Calculated properties

r²SCAN predicts that a (100)-oriented surface of orthorhombic Mo16Ru19Ir18Zn27 (No. 38) has a ΔE_ads of undissociated CH4 at the r²SCAN level of -0.14 eV.
r²SCAN predicts that a neutral Ta vacancy (14-fold site) in Ta7Ir (Pm-3) (32-atom cell, Ta-rich) has a defect formation enthalpy ΔH_f of 3.58 eV.
r²SCAN gives Pt3In2Ge (Cmcm) a volume per atom of 18.9 A^3/atom.
r²SCAN predicts that tetragonal SrGa2 (No. 141) has a density of states N(E) averaged over approximately E_F ± 0.2 eV of 0.545 states/eV per atom, a direction-averaged Drude plasma frequency of 3.834 eV, a Drude plasma frequency for light polarized in the basal plane of 4.214 eV, an unscreened plasma frequency along c of 2.932 eV, a mean ρ_0 × λ over crystal directions of 17.74 10⁻¹⁶ Ω m² and a bulk resistivity × MFP, basal plane of 14.48 10⁻¹⁶ Ω m².
r2SCAN+U predicts that monoclinic CuBe2F6 (No. 15) has a calculated electronic band gap of 3.26 eV.
r2SCAN+U gives monoclinic AgMo3O6(PO4)2 (No. 11) an electron DOS mass m_de of 6.8 mₑ, a 300 K effective density of conduction-band states N_C of 4.4e+20 cm^-3, an E(next same-spin CB) − E(lowest CB) of 0.00 eV, a separation between the spin-up and spin-down conduction band minima of 0.13 eV, an effective mass of a hole (m*_h) of 5.1 mₑ and a hole density-of-states effective mass of 4.7 mₑ.
r2SCAN+rVV10 predicts that a (011)-oriented surface of triclinic K2CdSb(SH)S3 (No. 2) (terminated by SH over K) has a calculated surface electronic gap of 3.06 eV.
r²SCAN predicts that tetragonal MnRh4Al3 (No. 139) has an electric field gradient V_zz at Mn of -0.09 ×10²¹ V/m², an EFG asymmetry parameter η at the Mn site of 0.00, a modulus of the manganese nuclear quadrupole coupling e²Qq/h of 0.725 MHz, a highest nuclear quadrupole resonance frequency of manganese of 0.218 MHz, an electric field gradient V_zz at Rh of -1.19 ×10²¹ V/m² and an EFG asymmetry parameter η at the Rh site of 0.61.
r2SCAN+rVV10 with independent particles and HSE06's gap, where absorption reaches 1 per μm gives triclinic Mg2Zn3O8H8Br6 (No. 2) (remark: by direct transitions alone, 0.08 eV above the indirect gap) a photon energy at which the absorption coefficient reaches 1 μm⁻¹ of 2.41 eV.
r²SCAN gives KBiTeO6 (P312) an electron effective mass of 0.60 mₑ.
r²SCAN gives delta-Pd2Al3 (absolute temperature 600 K) a frequency at 50% cumulative lattice thermal conductivity of 59 cm-1 and a frequency at 90% cumulative lattice thermal conductivity of 117 cm-1.
r²SCAN predicts that tetragonal Zr5AgHg2 (No. 139) has a volumetric mass density of 9.48 g/cm^3, an energy relative to the most stable decomposition products of 81 meV per atom, a cohesive energy of 4.14 eV per atom and a Fermi-level density of states of 0.71 per eV per atom.
r²SCAN predicts that Sr3Rh2Cu (R-3c) has a density of states N(E) averaged over approximately E_F ± 0.4 eV of 0.582 states/eV per atom.
r²SCAN predicts that double perovskite Ca3TeO6 has a C11 of 213 GPa, a C12 of 94.7 GPa, a C13 of 71.0 GPa, a C22 of 238 GPa, a C23 of 69.2 GPa and a C33 of 214 GPa.
PBEsol+DMFT gives rhombohedral LaFeO3 a maximum long-time d-shell magnetic moment in the paramagnetic phase of 4.638 μ_B and a largest unscreened (instantaneous) d-shell local moment of 4.671 μ_B.
r²SCAN predicts that the (0001) surface of Sr2Th3Ge3C (P63/mcm) has a surface energy σ of 0.89 J m⁻².
r²SCAN predicts that orthorhombic Mg2ScO2(BO3) (No. 55) (remark: without LO-TO splitting) has a maximum zone-center phonon frequency (no LO-TO splitting) of 1328 cm-1.
PBEsol gives orthorhombic KTlSeS (No. 46) an E_f of -0.64 eV per atom.
r2SCAN+rVV10 predicts that 3R-NbS2 (No. 160) has a net magnetic moment μ of 0.00 Bohr magnetons per atom.
r²SCAN gives tetragonal Nb4BBi2 (No. 87) a product of resistivity and electron mean free path along the least favourable axis of 32.7 ×10⁻¹⁶ Ω m².
r2SCAN+rVV10 gives monoclinic Cs2CeBr4Cl2 (No. 12) a m_h* along b of 1.3 mₑ, a m_h at 5° to [001] of 4.7 mₑ and a hole effective mass m_h* at 5° from the (100) normal of 24 mₑ.
r²SCAN gives orthorhombic AgTaP2O6(P2O7) (No. 19) an O 2p orbital occupancy per atom of 4.8 and a DOS-weighted average of E − E_VBM over occupied O 2p states of -4.77 eV.
r²SCAN predicts that orthorhombic BaCa2Ge4 (No. 71) has a C11 of 99.6 GPa, a C12 of 26.8 GPa, a C13 of 24.5 GPa, a C22 of 94.5 GPa, a C23 of 29.3 GPa and a C33 of 66.6 GPa.
r²SCAN predicts that YMg4Ag2 (P42/mnm) has a spectral width of the hyperbolic regime of 0.00 eV and an average interband contribution to Im(ε) in the 800–2500 nm range of 45.
r2SCAN+rVV10 with HSE06 band edges predicts that Pnma GeS(001) on Cm AlGa3N4(010) [wurtzite (11-20)] has a valence band offset of GeS with respect to AlGa3N4 of 1.18 eV and a conduction band offset of GeS with respect to AlGa3N4 of -0.86 eV.
HSE06 predicts that cubic RhTe2 (No. 205) has a calculated electronic band gap of 0.00 eV. In the lab, RhTe2 (Pa-3) shows a band gap of 0 eV (a metal, no gap).
r²SCAN gives K3CuCd2F9 (C2/m) a volume per atom of 15.3 A^3/atom.
r²SCAN gives orthorhombic SrY2S4 (No. 62) (absolute temperature 300 K) an a-axis lattice thermal conductivity of 1.5 W m⁻¹ K⁻¹, a lattice thermal conductivity along the b axis of 3.9 W m⁻¹ K⁻¹ and a phonon thermal conductivity parallel to c of 2.1 W m⁻¹ K⁻¹.
r2SCAN + SOC gives CuPt-ordered InGaAs2 (R3m) (remark: The undoped crystal's own electrons and holes change the coefficient by 10 μV/K or more up to 10¹⁸ per cm³ at 300 K, up to 10¹⁹ at 600 K and up to 10¹⁹ at 900 K, and the second set's often at heavier doping and lower temperature too. Those values, of which some even have their sign reversed, hang on the gap, and on giving electrons and holes the same relaxation time. r2SCAN usually makes a gap too narrow. HSE06 gives these bands a gap of 0.38 eV) an undoped a-axis Seebeck coefficient at 300 K of -125 uV/K, an undoped a-axis Seebeck coefficient at 600 K of -89 uV/K, an undoped a-axis Seebeck coefficient at 900 K of -77 uV/K, an intrinsic c-axis thermopower at 300 K of -173 uV/K, an intrinsic c-axis thermopower at 600 K of -112 uV/K and an intrinsic c-axis thermopower at 900 K of -74 uV/K.
r²SCAN predicts that trigonal YInTeO6 (No. 149) has an optical dielectric constant of 3.69, an ionic dielectric constant of 8.21, an optical index n of 1.92, a birefringence magnitude of 0.099, a sub-bandgap reflectance of 0.100 and an electronic polarisability of 13.4 Å³ per formula unit.
r²SCAN gives monoclinic BaSnS2 (No. 6) a wavenumber of the lowest-lying optical phonon at the Brillouin zone centre (negative if imaginary) of 65.50 cm-1, an average lattice thermal conductivity at 300 K of 2.303 W m⁻¹ K⁻¹ and a direction-averaged lattice contribution to the thermal conductivity at 300 K with every element isotopically pure of 2.337 W m⁻¹ K⁻¹.
r²SCAN predicts that the (100) surface of HfTa2P (Cmcm) (ending in HfTa2P over HfTa2P) has a surface energy σ of 2.73 J m⁻².